DFT results

At the r²SCAN with spin–orbit coupling level, C14 Laves phase Mn₂Th (No. 194) shows a μ_orb of Th (spins ∥ c) of 0.008 Bohr magnetons and a Th orbital magnetic moment (spin quantization axis along [120]) of 0.002 Bohr magnetons.
At the PBEsol with ACBN0's U's level, SrAl2O4 (P21) (on the r2SCAN structure) shows a calculated Eg of 7.6 eV. Experiment gives it a band gap of 6.5 eV.
According to r²SCAN+rVV10, thallium calcium iodide (Tl₂Ca₃I₈) (No. 12) has an energy above the ground-state hull of 42 meV per atom, an E_coh per atom of 3.23 eV/atom, a mass density of 4.50 g/cc and an E_form (SOC) of -1.426 eV/atom.
According to DFT-r2SCAN, PaGeO₄F (No. 12) has a b-axis electron effective mass of 26 m0 and a me* at 8° from c of 36 m0.
At the DFT-HSE06 level, Ni₃Co₃Ru₂Ta₂Ti₂ (No. 1) (remark: doubtful: it includes the strain energy of another functional's geometry) shows an E − E(R3m ordering) of -11.94 meV per atom.
According to DFT-r2SCAN, the 119Sn Mössbauer spectrum of Pd5SnBi (P4/mmm) has a tin isomer shift referenced to SnO₂ or CaSnO₃ of 1.55 mm/s, a Mössbauer quadrupole splitting of tin of 0.21 mm/s, an EFG tensor eigenvalue Vzz for Sn of -2.54 ×10²¹ V/m² and an electric field gradient asymmetry η at the tin nucleus of 0.00.
According to DFT-r2SCAN, Sc4MgPdGa2 (R-3m) has an interband contribution to ε2 at 3 eV of 10 and an interband contribution to ε2 at 5 eV of 10.
According to HSE06 with spin–orbit coupling, CuAl2AsSe2 (I-4m2) has a Seebeck coefficient at zero doping and 900 K with 1/τ(E) ∝ DOS(E) of -959 μV K⁻¹.
At the HSE06+D3(BJ) level, tantalum niobium selenide (Ta₄NbSe₁₀) (No. 8) shows a calculated Eg of 0.0 eV.
At the DFT-r2SCAN level, strontium palladium copper phosphide (SrPdCuP₂) (No. 119) shows a mean Bader effective charge QB of Sr of 1.39 e, a mean Bader effective charge QB of Pd of -0.30 e, a mean Bader effective charge QB of Cu of 0.24 e and a mean Bader effective charge QB of P of -0.66 e.
At the DFT-r2SCAN level, intermetallic YbAgSn (No. 187) shows a g(EF) of 0.82 per eV per atom.
At the r²SCAN with spin–orbit coupling level, Na₃CaCO₇P (No. 11) shows a hole-band spin splitting of 0.00 meV, a valence-band linear Rashba/Dresselhaus spin-splitting coefficient of 0.00 eV Å, a conduction-band spin splitting of 0.00 meV and a conduction-band spin-splitting coefficient α of 0.00 eV Å.